Reported measurements

Researchers measured MnH3C2O3 (P21/c, Z = 4, 120 K, diffraction) and found that its cell volume V is 345.6 Å³, or 9.60 Å³ per atom.
Researchers measured K2MnS2 (Ibam, 20 atoms per cell, diffraction) and found that its cell volume V is 541.2 Å³, or 27.06 Å³ per atom.
Researchers measured NaAu2 (MgCu2 type, Fd-3m, Z = 8) and found that its cell volume V is 477.1 Å³, or 19.88 Å³ per atom.
Researchers measured Sr3TaGa3(SiO7)2 (P321, Z = 1, single crystal, single-crystal X-ray diffraction) and found that its cell volume V is 302.4 Å³, or 13.15 Å³ per atom.